r²SCAN gives manganese monogermanide (MnGe) (P6/mmm) an E_above_hull of 56 meV atom⁻¹, a cohesive energy (E_coh) of 3.65 eV per atom, a density of states at the Fermi level of 0.30 per eV per atom, a bare electronic specific heat coefficient γ of 1.44 mJ/(mol K²) and a density ρ of 6.96 g/cc. Experimentally, MnGe (P213) has a Sommerfeld coefficient of 16 mJ/(mol K²). r²SCAN predicts that La2Sc (P-62m) has an E_above_hull of 72 meV atom⁻¹, a cohesive energy (E_coh) of 3.89 eV per atom, a density of states at the Fermi level of 1.47 per eV per atom, a bare electronic specific heat coefficient γ of 10.41 mJ/(mol K²) and a density ρ of 5.41 g/cc. r2SCAN+rVV10 predicts that La6RuSe5 (C2/m) has an E_above_hull of 10 meV atom⁻¹, a cohesive energy (E_coh) of 5.72 eV per atom, a density of states at the Fermi level of 0.76 per eV per atom, a bare electronic specific heat coefficient γ of 21.5 mJ/(mol K²) and a density ρ of 6.50 g/cc. r2SCAN+rVV10 predicts that RbAuTe (P63/mmc) has an E_above_hull of 0.0 meV atom⁻¹, a cohesive energy (E_coh) of 3.12 eV per atom, a density of states at the Fermi level of 0.02 per eV per atom, a bare electronic specific heat coefficient γ of 0.15 mJ/(mol K²), a density ρ of 6.92 g/cc and a formation energy E_f calculated with spin–orbit coupling (SOC) of -0.724 eV per atom. r²SCAN predicts that NiMn2Se4 (C2/m) has an E_above_hull of 33 meV atom⁻¹, a cohesive energy (E_coh) of 3.68 eV per atom, a density of states at the Fermi level of 0.32 per eV per atom, a bare electronic specific heat coefficient γ of 5.25 mJ/(mol K²) and a density ρ of 6.04 g/cc. r²SCAN predicts that RuTaO4 (I41md) has an E_above_hull of 33 meV atom⁻¹, a cohesive energy (E_coh) of 6.49 eV per atom, a density of states at the Fermi level of 0.08 per eV per atom, a bare electronic specific heat coefficient γ of 1.20 mJ/(mol K²), a density ρ of 8.54 g/cc and a formation energy E_f calculated with spin–orbit coupling (SOC) of -2.216 eV per atom. r²SCAN gives YMn4Al8 (I4/mmm) an E_above_hull of 0.0 meV atom⁻¹, a cohesive energy (E_coh) of 3.89 eV per atom, a density of states at the Fermi level of 0.30 per eV per atom, a bare electronic specific heat coefficient γ of 9.1 mJ/(mol K²) and a density ρ of 4.33 g/cc. r2SCAN+rVV10 gives BaMgAs2 (Fmm2) an E_above_hull of 43 meV atom⁻¹, a cohesive energy (E_coh) of 3.59 eV per atom, a density of states at the Fermi level of 0.03 per eV per atom, a bare electronic specific heat coefficient γ of 0.32 mJ/(mol K²) and a density ρ of 4.79 g/cc. r²SCAN gives RhO (P42/mmc) an E_above_hull of 71 meV atom⁻¹, a cohesive energy (E_coh) of 4.81 eV per atom, a density of states at the Fermi level of 0.60 per eV per atom, a bare electronic specific heat coefficient γ of 2.82 mJ/(mol K²) and a density ρ of 8.71 g/cc. r²SCAN predicts that Ti6Fe5Pt (Cmmm) has an E_above_hull of 17 meV atom⁻¹, a cohesive energy (E_coh) of 5.12 eV per atom, a density of states at the Fermi level of 0.63 per eV per atom, a bare electronic specific heat coefficient γ of 17.8 mJ/(mol K²), a density ρ of 7.62 g/cc and a formation energy E_f calculated with spin–orbit coupling (SOC) of -0.363 eV per atom. r²SCAN gives LaSc5In6 (Immm) an E_above_hull of 75 meV atom⁻¹, a cohesive energy (E_coh) of 3.70 eV per atom, a density of states at the Fermi level of 0.57 per eV per atom, a bare electronic specific heat coefficient γ of 16.0 mJ/(mol K²) and a density ρ of 6.13 g/cc. r²SCAN predicts that Ti8MnPd3 (P4/mmm) has an E_above_hull of 23 meV atom⁻¹, a cohesive energy (E_coh) of 4.76 eV per atom, a density of states at the Fermi level of 0.81 per eV per atom, a bare electronic specific heat coefficient γ of 23.0 mJ/(mol K²) and a density ρ of 6.64 g/cc. r²SCAN predicts that MoMnGa (I4mm) has an E_above_hull of 144 meV atom⁻¹, a cohesive energy (E_coh) of 3.96 eV per atom, a density of states at the Fermi level of 0.53 per eV per atom, a bare electronic specific heat coefficient γ of 3.75 mJ/(mol K²) and a density ρ of 8.51 g/cc. r²SCAN gives TiGa3 (I4/mmm) an E_above_hull of 5 meV atom⁻¹, a cohesive energy (E_coh) of 3.69 eV per atom, a density of states at the Fermi level of 0.27 per eV per atom, a bare electronic specific heat coefficient γ of 2.52 mJ/(mol K²) and a density ρ of 6.95 g/cc. As measured, TiGa3 (tetragonal, I4/mmm) has a Sommerfeld coefficient of 3.6 mJ/(mol K²). r²SCAN gives La2MgSn (Fm-3m) an E_above_hull of 98 meV atom⁻¹, a cohesive energy (E_coh) of 3.72 eV per atom, a density of states at the Fermi level of 0.63 per eV per atom, a bare electronic specific heat coefficient γ of 5.92 mJ/(mol K²), a density ρ of 5.70 g/cc and a formation energy E_f calculated with spin–orbit coupling (SOC) of -0.509 eV per atom. r²SCAN predicts that Y4Rh3Ir (P4/mmm) has an E_above_hull of 0.0 meV atom⁻¹, a cohesive energy (E_coh) of 5.87 eV per atom, a density of states at the Fermi level of 0.35 per eV per atom, a bare electronic specific heat coefficient γ of 6.64 mJ/(mol K²), a density ρ of 8.92 g/cc and a formation energy E_f calculated with spin–orbit coupling (SOC) of -0.873 eV per atom. r²SCAN gives Mg4IrPt3 (P4/mmm) an E_above_hull of 14 meV atom⁻¹, a cohesive energy (E_coh) of 4.65 eV per atom, a density of states at the Fermi level of 0.20 per eV per atom, a bare electronic specific heat coefficient γ of 3.76 mJ/(mol K²), a density ρ of 11.99 g/cc and a formation energy E_f calculated with spin–orbit coupling (SOC) of -0.736 eV per atom. r²SCAN gives MoFeP (P-62m) an E_above_hull of 39 meV atom⁻¹, a density of states at the Fermi level of 0.73 per eV per atom, a bare electronic specific heat coefficient γ of 5.19 mJ/(mol K²) and a density ρ of 8.29 g/cc. r2SCAN+rVV10 gives CrV2Te6 (C2/m) an E_above_hull of 79 meV atom⁻¹, a cohesive energy (E_coh) of 3.59 eV per atom, a density of states at the Fermi level of 0.41 per eV per atom, a bare electronic specific heat coefficient γ of 8.73 mJ/(mol K²), a density ρ of 6.41 g/cc and a formation energy E_f calculated with spin–orbit coupling (SOC) of -0.413 eV per atom. r²SCAN gives V4WRu3 (Pmmm) an E_above_hull of 20 meV atom⁻¹, a cohesive energy (E_coh) of 5.98 eV per atom, a density of states at the Fermi level of 0.92 per eV per atom, a bare electronic specific heat coefficient γ of 17.28 mJ/(mol K²), a density ρ of 10.52 g/cc and a formation energy E_f calculated with spin–orbit coupling (SOC) of -0.282 eV per atom. r²SCAN predicts that SrPdCuP2 (I-4m2) has an E_above_hull of 6 meV atom⁻¹, a cohesive energy (E_coh) of 4.09 eV per atom, a density of states at the Fermi level of 0.23 per eV per atom, a bare electronic specific heat coefficient γ of 2.65 mJ/(mol K²) and a density ρ of 6.20 g/cc. r²SCAN gives Sc12Co5Al (Immm) an E_above_hull of 17 meV atom⁻¹, a cohesive energy (E_coh) of 4.41 eV per atom, a density of states at the Fermi level of 0.74 per eV per atom, a bare electronic specific heat coefficient γ of 31.3 mJ/(mol K²) and a density ρ of 4.14 g/cc. r²SCAN gives Sc12Ni6Al (Im-3) an E_above_hull of 22 meV atom⁻¹, a cohesive energy (E_coh) of 4.56 eV per atom, a density of states at the Fermi level of 0.91 per eV per atom, a bare electronic specific heat coefficient γ of 40.5 mJ/(mol K²) and a density ρ of 4.21 g/cc. r2SCAN+U predicts that CuMn2O6 (P-31m) has an E_above_hull of 123 meV atom⁻¹, a density of states at the Fermi level of 0.57 per eV per atom, a bare electronic specific heat coefficient γ of 12.06 mJ/(mol K²) and a density ρ of 5.31 g/cc. r²SCAN predicts that Ti2Pt9Cu (P4/mmm) has an E_above_hull of 0.0 meV atom⁻¹, a cohesive energy (E_coh) of 6.06 eV per atom, a density of states at the Fermi level of 0.82 per eV per atom, a bare electronic specific heat coefficient γ of 23.2 mJ/(mol K²), a density ρ of 17.87 g/cc and a formation energy E_f calculated with spin–orbit coupling (SOC) of -0.672 eV per atom. r²SCAN predicts that V6RuRh5 (P2/m) has an E_above_hull of 25 meV atom⁻¹, a cohesive energy (E_coh) of 5.53 eV per atom, a density of states at the Fermi level of 0.65 per eV per atom, a bare electronic specific heat coefficient γ of 18.4 mJ/(mol K²) and a density ρ of 9.46 g/cc. r²SCAN predicts that La2Mg4IrCu (Amm2) has an E_above_hull of 0.0 meV atom⁻¹, a cohesive energy (E_coh) of 3.56 eV per atom, a density of states at the Fermi level of 0.49 per eV per atom, a bare electronic specific heat coefficient γ of 9.28 mJ/(mol K²), a density ρ of 5.67 g/cc and a formation energy E_f calculated with spin–orbit coupling (SOC) of -0.335 eV per atom. r²SCAN predicts that LaRhIn2 (Cmcm) has an E_above_hull of 0.0 meV atom⁻¹, a cohesive energy (E_coh) of 4.31 eV per atom, a density of states at the Fermi level of 0.40 per eV per atom, a bare electronic specific heat coefficient γ of 3.76 mJ/(mol K²) and a density ρ of 8.42 g/cc. r²SCAN predicts that Li2AgUSe4 (P2/m) has an E_above_hull of 35 meV atom⁻¹, a cohesive energy (E_coh) of 3.85 eV per atom, a density of states at the Fermi level of 0.42 per eV per atom, a bare electronic specific heat coefficient γ of 8.00 mJ/(mol K²), a density ρ of 6.35 g/cc and a formation energy E_f calculated with spin–orbit coupling (SOC) of -1.156 eV per atom. r²SCAN predicts that Ca2Rh2Sn (P4/mbm) has an E_above_hull of 85 meV atom⁻¹, a cohesive energy (E_coh) of 4.24 eV per atom, a density of states at the Fermi level of 0.67 per eV per atom, a bare electronic specific heat coefficient γ of 7.95 mJ/(mol K²), a density ρ of 6.25 g/cc and a formation energy E_f calculated with spin–orbit coupling (SOC) of -0.579 eV per atom. r²SCAN predicts that MgNiRuP2 (I-4m2) has an E_above_hull of 77 meV atom⁻¹, a cohesive energy (E_coh) of 4.49 eV per atom, a density of states at the Fermi level of 0.42 per eV per atom, a bare electronic specific heat coefficient γ of 4.95 mJ/(mol K²) and a density ρ of 5.87 g/cc. r²SCAN gives Sc4NiRh2Pt (R-3m) an E_above_hull of 28 meV atom⁻¹, a cohesive energy (E_coh) of 5.63 eV per atom, a density of states at the Fermi level of 0.47 per eV per atom, a bare electronic specific heat coefficient γ of 8.88 mJ/(mol K²), a density ρ of 7.97 g/cc and a formation energy E_f calculated with spin–orbit coupling (SOC) of -0.960 eV per atom.